Simulation summary

* C₆H₄Cl₂MnN₂ [P2₁/c]: HSE computed band gap 3.42 eV
* rubidium iron sulfide (Rb₃FeS₃) [Cmce]: r²SCAN+rVV10 electrons per atom (filled shells, Rb 4p) 6.0, band centre from the valence band top (filled shells, Rb 4p) -10.72 eV, electrons per atom (filled shells, Fe 3d) 6.2, band centre from the valence band top (filled shells, Fe 3d) -3.59 eV, electrons per atom (filled shells, S 3p) 5.1, band centre from the valence band top (filled shells, S 3p) -1.63 eV
* Hf₃Ti₃GeSi₂ [P-62m]: r²SCAN lattice constant a 7.022 Å, lattice constant c 3.644 Å, density 8.622 g/cm³, mean distance to the nearest neighbour 2.659 Å, shortest distance between two atoms 2.551 Å
* Ca₄LaY₃Zn₄ intermetallic [Cm]: r²SCAN+SOC energy of formation -0.18 eV per atom
* C₅H₉N₃ [P2₁/c]: r²SCAN+rVV10 bulk over shear modulus 1.67, longitudinal sound speed 4.34 km/s, transverse sound speed 2.50 km/s, mean sound speed 2.78 km/s, Debye temperature 426 K, minimum lattice thermal conductivity 1.4 W/(m K)
* ZnGa₂Se₃S [P1]: r²SCAN (remark: signs depend on the cell's orientation) second-harmonic coefficient (d16) 1.65 pm/V, second-harmonic coefficient (d11) -1.00 pm/V, second-harmonic coefficient (d33) -0.90 pm/V, second-harmonic coefficient (d12) -0.38 pm/V
* Ag₂TaSbO₆ [C2/c]: SCAN density 7.19 g/cm³
* barium uranium chloride (BaUCl₆) [R-3]: r²SCAN+U computed least direct gap 1.94 eV, computed band gap with spin-orbit coupling 1.56 eV
* Mg3Cu2AgIn3 [P-62m]: r²SCAN electrons per atom (filled shells, Cu 3d) 9.8, band centre from the Fermi level (filled shells, Cu 3d) -3.17 eV, electrons per atom (filled shells, Ag 4d) 9.8, band centre from the Fermi level (filled shells, Ag 4d) -5.82 eV, electrons per atom (filled shells, In 5s) 1.5, band centre from the Fermi level (filled shells, In 5s) -5.61 eV
* Pb₃Zn₃WO₆(PO₄)₂ [P321]: r²SCAN electron Frohlich coupling 6.73, hole Frohlich coupling 10.6, mean longitudinal polar phonon 45 meV
* KLuSe2 [P-3m1]: mBEEF volume 28.2 Å³ per atom
* mercury rhodium selenide (HgRh₂Se₄) [Fd-3m], Hg-on-Se antisite defect (Hg_Se): r²SCAN with HSE06 band edges (remark: further charges may be stable) transition level above valence band (+2/+1) 0.78 eV, transition level below conduction band (+2/+1) 0.17 eV
* NiSb2O6 [P321]: HSE sizes of the largest moments within atomic spheres (Ni) 1.71 μB [measured: NiSb2O6 (P42/mnm): ordered moment 1.6 μB (for Ni, 1.5 K, neutron powder diffraction)]
* Sc₃RhIr₂ intermetallic [P4/mmm]: r²SCAN states at the Fermi level 0.22 per eV per atom
* Ti₂Al intermetallic [I4/mmm]: BEEF-vdW density of states within about 0.2 eV of the Fermi level 0.666 states/eV per atom, mean Fermi velocity 3.079 10⁵ m/s, Drude plasma energy (mean over directions) 3.421 eV, Drude plasma energy (in the basal plane) 4.060 eV, Drude plasma energy (along c) 1.460 eV, resistivity times mean free path, ρλ (mean over directions) 15.74 10⁻¹⁶ Ω m²
* bismuth cobalt palladium oxide (Bi₂CoPdO₆) [P2₁/c]: r²SCAN+U field gradient Vzz (Bi) 6.62 ×10²¹ V/m², field gradient's asymmetry (Bi) 0.81, quadrupole coupling size (Bi) 67.6 MHz, highest NQR line (Bi) 10.6 MHz, field gradient Vzz (Co) 9.28 ×10²¹ V/m², field gradient's asymmetry (Co) 0.29
* Ge3TiO8 [Pmmm]: r²SCAN (remark: without LO-TO splitting) top optical phonon 851 cm⁻¹
* Zr5NiSn3 [P63/mcm]: r²SCAN nearest neighbours (Zr–Ni) 2.62 Å, nearest neighbours (Zr–Zr) 2.93 Å, nearest neighbours (Zr–Sn) 2.97 Å
* NpH₂Br₈ [C2/m]: r²SCAN+rVV10 hole mass (along b) 0.98 m_e, hole mass (at 6° from a) 3.8 m_e, hole mass (at 6° from the normal to the ab plane) 33 m_e
* FeCo₂Rh intermetallic [I-4m2]: GGA-PBEsol lowest optical phonon at the zone centre (negative if imaginary) 159.8 cm⁻¹
* glassy W₂₅O₇₅, Nb on the W site (Nb_W), mean over sites: HSE (remark: this method missed its lab check; a learned potential made the glass; only 2 of 6 sites gave a value) vertical level above valence band (charge -1 to 0) 0.07 eV, vertical level below conduction band (charge -1 to 0) 3.66 eV
* CuAl2-type Mn₂B, neutral B vacancy defect (Vac_B), B-rich: r²SCAN unrelaxed formation energy 1.92 eV
* magnesium mercury telluride (MgHgTe₂) [I-42d]: HSE06 + SOC undoped Seebeck coefficient (a, 900 K) -487 μV/K, undoped Seebeck coefficient (c, 900 K) -457 μV/K
* Ba₂NCl [R3m]: r²SCAN+rVV10 distance to the next valence band 0.09 eV